Calculated properties

- Y2Cu2O5 [Pna21, No. 33]: r2SCAN vibrational contribution to the entropy at 50 K 11.7 J/(mol K), vibrational contribution to the entropy at 100 K 46.8 J/(mol K), vibrational contribution to the entropy at 200 K 124.2 J/(mol K), vibrational contribution to the entropy at 298 K 190.8 J/(mol K), vibrational contribution to the entropy at 600 K 330.3 J/(mol K), vibrational contribution to the entropy at 1000 K 441.0 J/(mol K) [experimental value: standard entropy 196.5 J/(mol K) (powder, 298.15 K, adiabatic calorimetry)]
- Ni2ZrSnO6 [R3, No. 146]: r2SCAN+U vibrational contribution to the entropy at 50 K 7 J/(mol K), vibrational contribution to the entropy at 100 K 37 J/(mol K), vibrational contribution to the entropy at 200 K 113 J/(mol K), vibrational contribution to the entropy at 298 K 182 J/(mol K), vibrational contribution to the entropy at 600 K 333 J/(mol K), vibrational contribution to the entropy at 1000 K 455 J/(mol K)
- copper indium diselenide (CuInSe2) [P3m1, No. 156]: r2SCAN+rVV10 vibrational contribution to the entropy at 50 K 28.8 J/(mol K), vibrational contribution to the entropy at 100 K 68.4 J/(mol K), vibrational contribution to the entropy at 200 K 126.0 J/(mol K), vibrational contribution to the entropy at 298 K 163.2 J/(mol K), vibrational contribution to the entropy at 600 K 231.6 J/(mol K), vibrational contribution to the entropy at 1000 K 282.0 J/(mol K) [experimental value: CuInSe2 (I-42d): standard entropy 158.2 J/(mol K) (298.15 K, adiabatic calorimetry)]
- Zr5InPb3 [P63/mcm]: r2SCAN vibrational contribution to the entropy at 50 K 46.8 J/(mol K), vibrational contribution to the entropy at 100 K 137.7 J/(mol K), vibrational contribution to the entropy at 200 K 270.0 J/(mol K), vibrational contribution to the entropy at 298 K 355.5 J/(mol K), vibrational contribution to the entropy at 600 K 509.4 J/(mol K), vibrational contribution to the entropy at 1000 K 622.8 J/(mol K)
- Y2GeSe4 [Fd-3m, No. 227]: r2SCAN+rVV10 vibrational contribution to the entropy at 50 K 41.3 J/(mol K), vibrational contribution to the entropy at 100 K 111.3 J/(mol K), vibrational contribution to the entropy at 200 K 213.5 J/(mol K), vibrational contribution to the entropy at 298 K 279.3 J/(mol K), vibrational contribution to the entropy at 600 K 399.0 J/(mol K), vibrational contribution to the entropy at 1000 K 487.9 J/(mol K)
- Ag2CdSnSe2S2 [C2]: r2SCAN+rVV10 vibrational contribution to the entropy at 50 K 77.6 J/(mol K), vibrational contribution to the entropy at 100 K 154.4 J/(mol K), vibrational contribution to the entropy at 200 K 264.8 J/(mol K), vibrational contribution to the entropy at 298 K 338.4 J/(mol K), vibrational contribution to the entropy at 600 K 473.6 J/(mol K), vibrational contribution to the entropy at 1000 K 574.4 J/(mol K)
- KAu(IO3)4 [P1, No. 1]: r2SCAN vibrational contribution to the entropy at 50 K 61 J/(mol K), vibrational contribution to the entropy at 100 K 162 J/(mol K), vibrational contribution to the entropy at 200 K 329 J/(mol K), vibrational contribution to the entropy at 298 K 457 J/(mol K), vibrational contribution to the entropy at 600 K 727 J/(mol K), vibrational contribution to the entropy at 1000 K 947 J/(mol K)
- HgZn2Se3 [Cc, No. 9]: r2SCAN+rVV10 vibrational contribution to the entropy at 50 K 45.6 J/(mol K), vibrational contribution to the entropy at 100 K 103.2 J/(mol K), vibrational contribution to the entropy at 200 K 188.4 J/(mol K), vibrational contribution to the entropy at 298 K 244.2 J/(mol K), vibrational contribution to the entropy at 600 K 346.2 J/(mol K), vibrational contribution to the entropy at 1000 K 421.8 J/(mol K)